DFT (r2SCAN) gives S substituting for N in Li2CeN2 [P-3m1] (1 in 12) a net spin magnetisation per cell of 1 μB and a largest local magnetic moment (spin contribution) of 0.341 μB.
r2SCAN+rVV10 predicts that cubic LaPt2(111)/hexagonal barium nickelate (10-10) (remark: this method failed a lab check: work of separation) has a work per unit area to separate the interface into two free surfaces of 3.53 J/m².
HSE12 gives a neutral O vacancy defect (site 1 of 3) in a sheet of As2O3 (supercell of 20 atoms) a calculated widest gap in the density of states around E_F of 4.217 eV and a calculated HOMO-LUMO energy gap ΔE_HL of 4.217 eV.
HSE06 + spin-orbit coupling predicts that electrons in Li2P2S6 [C2/m] has a largest ratio of power factor to scattering time at 300 K of 6.6 ×10¹⁰ W/(m K² s), a largest ratio of power factor to scattering time at 600 K of 19 ×10¹⁰ W/(m K² s) and a largest ratio of power factor to scattering time at 900 K of 28 ×10¹⁰ W/(m K² s).
DFT (r2SCAN) predicts that Na5TlF6 [C2/m] has an average volume per atom of 14 Å³/atom.
DFT (r2SCAN) predicts that Pt8Cu2In [C2/m] has a L* of 86, a CIELAB a* of 0.00, a CIE b* of 4 and a chroma (C*_ab) of 4.
HSE06+BSE predicts that P [R-3m] (-1.2% uniaxial strain along [0001]) has a binding energy E_b of the lowest-energy direct exciton of 0.736 eV, an optical gap (lowest bright exciton) of 3.555 eV and a refractive index n at 589 nm with electron-hole interaction of 2.370. Measurements on P (Cmce) find an exciton binding of 0.0097 eV (at 12 K, by infrared magneto-reflection, on a single crystal). Measurements on unstrained P (yellow, I-43m) find a refractive index of 2.1442 (at 589 nm, 298 K).
r2SCAN+U+rVV10 gives alpha-VTeO4 a mean V on-site force constant of 539 N/m, a mean Te on-site force constant of 407 N/m and a mean O on-site force constant of 243 N/m.
hybrid DFT (HSE06) predicts that HoH2I [R-3m] (remark: 4f levels left out) has a calculated energy gap of 2.3 eV.
DFT (r2SCAN) gives Mg5Zn4 [P6_3/mcm] a L* of 94, a CIELAB a* of 0.00, a CIE b* of 0.00 and a chroma (C*_ab) of 0.00.
r2SCAN+rVV10 gives KAg2Te2 [I4/mmm] (remark: the crystal is unstable) an energy released on O2 uptake of 5.13 eV per molecule.
PET-MAD-S 1.6 (machine-learned potential) gives SrMg2AsP [Cmme] (2/2 superlattice) an enthalpy of formation of -1.0 eV/atom.
r2SCAN+rVV10 gives R-3c Al2O3(0001) on Fm-3m PbS(111) a work per unit area to separate the interface into two free surfaces of 0.93 J/m², a minimum interfacial distance of 2.28 Å and an interface dipole potential of 0.01 eV.
DFT (r2SCAN) predicts that LaWN3 [Ama2] has an electron effective mass along a of 0.27 m_0, an effective mass of electrons along the crystallographic c axis of 0.71 m_0 and a m_e*[010] of 0.83 m_0.
r2SCAN+rVV10 predicts that C3H8AgN5O2 [P2_1] has an energy above hull (E_hull) of 240 meV atom⁻¹, a cohesive energy (E_coh) of 4.18 eV/atom and a density ρ of 2.35 g/cm3.
hybrid DFT (HSE06) gives In2Al2N3P [C2] a calculated energy gap of 1.4 eV.